First-principles data

Task: estimate the optB88-vdW result for In6CN2 (C2/m, #12) (on the lattice of Sc6CN2).
Answer: calculated band gap 0.00 eV

Task: estimate the hybrid DFT (HSE06) result for a WCr(110) slab (Pm-3m, #221) (4.2 Å film).
Answer: calculated band gap 0.00 eV

Task: estimate the r2SCAN+rVV10 result for Cm2GeCl2 (P-3m1).
Answer: calculated band gap 0.37 eV

Q: What does HISS give for a sheet of BSe (two layers, turned 180°, Se over Se)?
A: The calculated band gap is 3.81 eV.

Task: estimate the HSE06+D3 result for ordered Hg0.8Zn0.2Se (R3m, #160) (remark: without spin-orbit coupling).
Answer: calculated band gap 0.16 eV

Q: What does G0W0 with spin-orbit coupling give for Rb2BiNbO6 (Fm-3m, #225)?
A: The calculated band gap is 1.91 eV.

Task: estimate the hybrid DFT (HSE06) result for Ta2Pt (I4/mcm).
Answer: calculated band gap 0.00 eV

Task: estimate the hybrid DFT (HSE06) result for CePr3N4 (Cmmm, #65) (remark: 4f levels left out).
Answer: calculated band gap 0.00 eV

Q: What does hybrid DFT (HSE06) give for the (110) surface of MnAl (Pm-3m) (10.3 Å film)?
A: The calculated band gap is 0.00 eV.

Q: What does DFT (r2SCAN) give for CrPd3Cu (C2/c)?
A: The calculated band gap is 0.00 eV.

Task: estimate the hybrid DFT (HSE06) result for a random alloy of LuNb0.35Ta0.65O4 (C2/c).
Answer: calculated band gap 5.32 eV

Measurements on AlN (F-43m) find a band gap of 5.34 eV (zincblende).
Q: What does GLLB-SC give for AlN (F-43m)?
A: The calculated band gap is 6.00 eV.

When IrTe2 (C2/m) is measured, the band gap is 0 eV (a metal, no gap).
Task: estimate the r2SCAN+rVV10 result for triclinic IrTe2.
Answer: calculated band gap 0.00 eV

Task: estimate the hybrid DFT (HSE06) result for Ba4TbSbO8 (Cmmm) (remark: 4f levels left out).
Answer: calculated band gap 4.62 eV

Q: What does hybrid DFT (HSE06) give for KF·4H2O (P2_1/c, #14)?
A: The calculated band gap is 7.26 eV.

Task: estimate the DFT (r2SCAN) result for SrYIn (P4/nmm, #129).
Answer: calculated band gap 0.00 eV

When unstrained HgS (cinnabar (alpha), P3121) is measured, the band gap is 2.1 eV (direct).
Task: estimate the MN15-L result for cinnabar (HgS) (P3221) (+0.75% shear strain between [0001] and [1-100]).
Answer: calculated band gap 2.26 eV

Task: estimate the DFT (r2SCAN) result for Na6TlF12 (R-3, #148).
Answer: calculated band gap 1.10 eV

Task: estimate the DD-r2SCANH with spin-orbit coupling result for ordered Mg0.5Cd0.5SiP2 (I-4, #82).
Answer: calculated band gap 2.26 eV

Q: What does r2SCAN+U give for LiIn2NpCl6 (C2/m, #12)?
A: The calculated band gap is 2.41 eV.

Task: estimate the hybrid DFT (HSE06) result for Li2Pb3US6 (C2/m, #12).
Answer: calculated band gap 2.29 eV

Q: What does hybrid DFT (HSE06) give for Ag2Bi2US6 (C2/m, #12)?
A: The calculated band gap is 1.78 eV.

Q: What does HSE06+D3 give for Ni2O(OH)2 (R-3m)?
A: The calculated band gap is 4.83 eV.

Task: estimate the r2SCAN+U result for Cs2TlMo3F12 (C2/m, #12).
Answer: calculated band gap 3.49 eV